Computed values

At the r2SCAN level, Mo1 Ta3 (Immm, #71) shows a V/N of 17.3 A^3/atom. At the r2SCAN level, MgAg2Au5 (I4/mmm) shows a compression modulus of 127 GPa. According to r²SCAN+U, Au1 Fe1 O6 Sr2 (C2/m, #12) has a mean net atomic charge of Sr from Bader analysis of 1.63 e, a mean net atomic charge of Fe from Bader analysis of 1.94 e, a mean net atomic charge of Au from Bader analysis of 1.64 e and a mean net atomic charge of O from Bader analysis of -1.14 e. At the r²SCAN with HSE06 band edges level, Mg on the La site in As2 La1 O2 Y1 Zn2 (P4mm, #99) shows an E(-1/0) - E_VBM of 0.01 eV and an E_CBM - E(-1/0) of 1.56 eV. According to r²SCAN+U, Ni3(PO4)(P2O7) (P21/c) has an avg. Bader vol. (Ni) of 8.6 Å^3, an avg. Bader vol. (P) of 2.9 Å^3 and an avg. Bader vol. (O) of 14.1 Å^3. According to HSE06, Pb2 S3 Sn1 (Amm2, #38) has a calculated band gap Eg of 1.18 eV. According to r2SCAN, Ca1 Pt1 Y1 Zn1 (Amm2, #38) has a calcium electric field gradient (Vzz) of -1.68 ×10²¹ V/m², an EFG asymmetry parameter η at the Ca site of 0.54, a magnitude of the Ca quadrupole coupling constant of 1.66 MHz, a frequency of the uppermost Ca NQR line of 0.345 MHz, an yttrium electric field gradient (Vzz) of 4.83 ×10²¹ V/m² and an EFG asymmetry parameter η at the Y site of 0.98. According to HSE06, Br7 Na2 Rb1 Sn2 (Imm2, #44) has a calculated minimum direct band gap of 1.57 eV, a bandgap calculated with spin–orbit coupling (SOC) of 1.38 eV and a calculated spin-orbit-corrected direct band-gap energy of 1.38 eV. According to r²SCAN+U+rVV10, Cl6 Na1 Pu1 V1 (P-31c, #163) has a calculated minimum direct band gap of 1.12 eV and a bandgap calculated with spin–orbit coupling (SOC) of 0.91 eV. At the the RPA on formation and cohesion (on r²SCAN's orbitals) level, Ca1 Pd7 (Fm-3m, #225) shows a RPA cohesive energy of 3.58 eV per atom and a RPA formation energy of -0.263 eV per atom. According to DD-r²SCANH, O1 Sr1 (P63/mmc, #194) (-2% equibiaxial strain in (11-20)) has a calculated lowest direct bandgap of 5.674 eV and a median energy of optical transitions of 11.61 eV. In experiments on O1 Sr1 (Fm-3m), the smallest direct gap is 5.79 eV (at X, at an unstated temperature, by optical measurements, on a single crystal). According to r2SCAN, GaSbO3 (Cc) has a formation enthalpy of -1.68 eV per atom.